* Mn5Ga6 (space group C2/m): r2SCAN root mean square displacement (RMSD) of Mn along the crystallographic a axis at 298 K 0.085 Å, root mean square displacement (RMSD) of Mn along the crystallographic b axis at 298 K 0.082 Å, square root of the c-axis mean-square displacement (MSD) of Mn at 298 K 0.086 Å, root mean square displacement (RMSD) of Ga along the crystallographic a axis at 298 K 0.088 Å, root mean square displacement (RMSD) of Ga along the crystallographic b axis at 298 K 0.083 Å, square root of the c-axis mean-square displacement (MSD) of Ga at 298 K 0.090 Å
* tetragonal CuInS₂ (110)/tetragonal CuAlSe₂ (110) heterojunction, lattice match 2: r²SCAN+rVV10 with dielectric-dependent hybrid r²SCAN band edges (remark: this method missed its lab check) conduction-band offset (CuInS₂ minus CuAlSe₂) -1.28 eV
* Sc₄AlC₂Bi (space group P6̄m2, #187): r2SCAN unscreened free-carrier plasma energy ħω_p 4.27 eV, smallest principal Drude plasma energy ħω_p 0.54 eV, energy of the lowest plasmon mode 13.83 eV, plasmonic figure of merit −ε′/ε″ at 633 nm 0.00, solar absorptance αs (opaque) 47 %, daylight transmittance of a 10 nm film 37 %
* SnAuYSeS₂ (space group Cmcm, #63): r²SCAN+rVV10 (remark: has imaginary modes; without LO-TO splitting) highest-frequency Γ mode without LO–TO splitting 327 cm⁻¹
* NbHf₂AlO₈ (space group I4̄m2, #119), biaxial ε∥ = -0.8%, (001) plane: DD-RSH-CAM onset of the high-absorption region (α ≥ 10/μm) 6.704 eV, reflectivity at 589 nm 10.30 %, index of refraction at 589 nm 1.945, extinction coefficient at 589 nm 0.000, index of refraction at 193 nm 2.396, extinction coefficient at 193 nm 0.084
* ScBaO₂F (space group P4/mmm, #123): r2SCAN electron Fröhlich parameter αe 3.78, electron polaron stabilization energy 223 meV, αh 5.34, hole polaron stabilization energy 307 meV, ⟨ħω_LO⟩ 55 meV
* Sb2TeSe2 (space group R3m): r²SCAN and r²SCAN+rVV10 highest polar longitudinal optical phonon frequency 195 cm⁻¹
* cuspidine-type Sr₄Si₂O₇F₂: r2SCAN calculated Eg 5.00 eV
* Rh₂GeP (space group P2₁/c, #14): r2SCAN zz component of the Ge electric-field-gradient tensor in its principal axis system 9.32 ×10²¹ V/m², Ge quadrupolar asymmetry parameter ηQ 0.78, abs(CQ) for Ge 44.2 MHz, highest Ge NQR frequency 6.98 MHz, zz component of the P electric-field-gradient tensor in its principal axis system -4.07 ×10²¹ V/m², P quadrupolar asymmetry parameter ηQ 0.30
* C15 Cr₂Nb: BLYP effective isotropic shear modulus μ 42.6 GPa, isotropic Young's modulus 120 GPa, isotropic transverse contraction ratio 0.405, elastic stiffness constant C11 256 GPa, elastic stiffness constant C12 186 GPa, elastic stiffness constant C13 186 GPa [measured: shear modulus = 79.6 GPa (experiment quoted from Chu et al. 1995), Young's modulus = 220 GPa (Laves), Poisson's ratio = 0.32 (experiment quoted from Thoma et al. 1997)]
* Al₉Mg₂Sr₃ (space group Immm, #71): r2SCAN spectral width of the indefinite-permittivity range 0.00 eV, mean imaginary part of the interband dielectric function from 800 to 2500 nm 31
* V₆O₅F₁₉ (space group P1, #1): r²SCAN+U+rVV10 shifted to the HSE06 gap direct absorption edge (α = 1 μm⁻¹) 4.08 eV, calculated excess of the optical onset over the energy gap 0.56 eV, direct absorption edge (α = 10 μm⁻¹) 4.13 eV, 589 nm absorption coefficient due to k-conserving transitions 0.00 per μm, theoretical maximum power conversion efficiency of a 0.5 μm thick solar cell from direct absorption 0.1 %
* Ga₄CdP₄Se (space group R3m, #160): r2SCAN theoretical density 4.558 g/cm3, average nearest-neighbor distance ⟨dNN⟩ 2.391 Å, unit-cell parameter a 3.906 Å, c-axis length 49.15 Å, mean Ga-site bond distance (CN = 4) 2.380 Å
* GaRhPt₂ (space group Fmmm, #69): r2SCAN calculated Eg 0.00 eV
* TiPb₃O₅ (space group P2₁, #4): r2SCAN mean atomic volume 18.1 Å3/atom
* Ru₄NbTi₃ (space group P4/mmm, #123), neutral Ti vacancy (V_Ti) (site 1 of 2), 32 atoms per supercell: r2SCAN average outward relaxation of the first-neighbor shell around the defect 0.013 Å, maximum host-atom displacement 0.120 Å
* YCuZnAl (space group F-43m): r2SCAN mean Bader charge on yttrium atoms 1.50 e, mean Bader charge on copper atoms -1.00 e, mean Bader charge on zinc atoms -0.87 e, mean Bader charge on aluminum atoms 0.37 e
* Zn₂Au₂LaIn (space group C2/m, #12): PBEsol (remark: doubtful: it relaxed to a cell whose proportions differ from the given one's by over 8%) E_f -0.48 eV per atom
* β-Al₁.₂₅Ga₀.₇₅O₃/β-Al₀.₇₅Ga₁.₂₅O₃ heterostructure, pseudomorphic on β-Al₀.₇₅Ga₁.₂₅O₃(010): a dielectric-dependent hybrid + SOC conduction-band offset (β-Al₀.₇₅Ga₁.₂₅O₃ minus β-Al₁.₂₅Ga₀.₇₅O₃) -0.543 eV, calculated bandgap of β-Al₁.₂₅Ga₀.₇₅O₃ 6.595 eV, calculated bandgap of β-Al₀.₇₅Ga₁.₂₅O₃ 5.973 eV
* Bi₄CdSb₄Se (space group R3m, #160), in the CdIn₄Sb₄Se lattice: optB88-vdW density of states N(E) averaged over approximately EF ± 0.2 eV 0.525 states/eV per atom
* Pd₂TeSe₂ (space group P2₁/m, #11): r2SCAN plasma frequency 3.42 eV, RMS Fermi velocity 4.67 ×10⁵ m/s, figure of merit ρ0λ 20.8 ×10⁻¹⁶ Ω m², lowest plasma frequency ωp 2.25 eV, maximum plasma frequency 3.91 eV, ρλ along the most favorable axis 16.1 ×10⁻¹⁶ Ω m²
* Zr₃ScN₄ (space group Pm3̄m, #221): r²SCAN with the coupling to phonons Sommerfeld coefficient γ (r2SCAN, SOC-corrected where applicable) 8.49 mJ/(mol K²)
* gallia (space group P6₃/mmc, #194): r2SCAN root-mean-square displacement of Ga along one axis at 298 K 0.066 Å, root-mean-square displacement of O along one axis at 298 K 0.071 Å
* SnNbMo₂S₈ (space group Amm2, #38), uniaxial strain ε = -0.8% along [001]: r²SCAN+D3(BJ) mean atomic volume 19.6 Å3/atom
* Ga₂CuPtLa (space group P4/nmm, #129): r2SCAN partial DOS of La 5d states at EF per eV and La atom 1.00, partial DOS of La 4f states at EF per eV and La atom 0.079, partial DOS of Pt 5d states at EF per eV and Pt atom 0.35, partial DOS of Cu 3d states at EF per eV and Cu atom 0.14, partial DOS of Ga 4s states at EF per eV and Ga atom 0.039, partial DOS of Ga 4p states at EF per eV and Ga atom 0.43
* BaLiKCl₄ (space group P2₁/m, #11): r²SCAN+rVV10 mean atomic volume 26.4 Å3/atom
* Cu2InGaTe2Se2 (space group C2), Mg on Ga's site, in the growth that favours it most: r²SCAN+rVV10 with HSE06 band edges formation energy (charge 0, Fermi level at VBM) 0.78 eV, formation energy (charge -1, Fermi level at VBM) 0.81 eV
* RaHg2F8 (space group I422): r2SCAN modulus of the Hg atomic spin moment with SO coupling 0.33 μ_B, modulus of the F atomic spin moment with SO coupling 0.16 μ_B
* Cu2AgAl3O6 (space group C2/m): PET-OMAD-S (machine-learned potential) shear sound speed (polycrystalline) 3.567 km/s, elastic Debye temperature θD 547.2 K
* ULaNaS₄ (space group Imma, #74): r²SCAN+rVV10 average Bader volume of Na 11.0 Å3, average Bader volume of La 21.5 Å3, average Bader volume of U 19.9 Å3, average Bader volume of S 36.8 Å3
* GdRu2 (space group Fd-3m): HSE06 (remark: not the ground state; without LO-TO splitting) highest-frequency Γ mode without LO–TO splitting 245 cm⁻¹
* ZnV₂C (space group P6₃/mmc, #194): r2SCAN zz component of the V electric-field-gradient tensor in its principal axis system 1.70 ×10²¹ V/m², V quadrupolar asymmetry parameter ηQ 0.00, abs(CQ) for V 2.13 MHz, highest V NQR frequency 0.457 MHz, zz component of the Zn electric-field-gradient tensor in its principal axis system -6.84 ×10²¹ V/m², Zn quadrupolar asymmetry parameter ηQ 0.00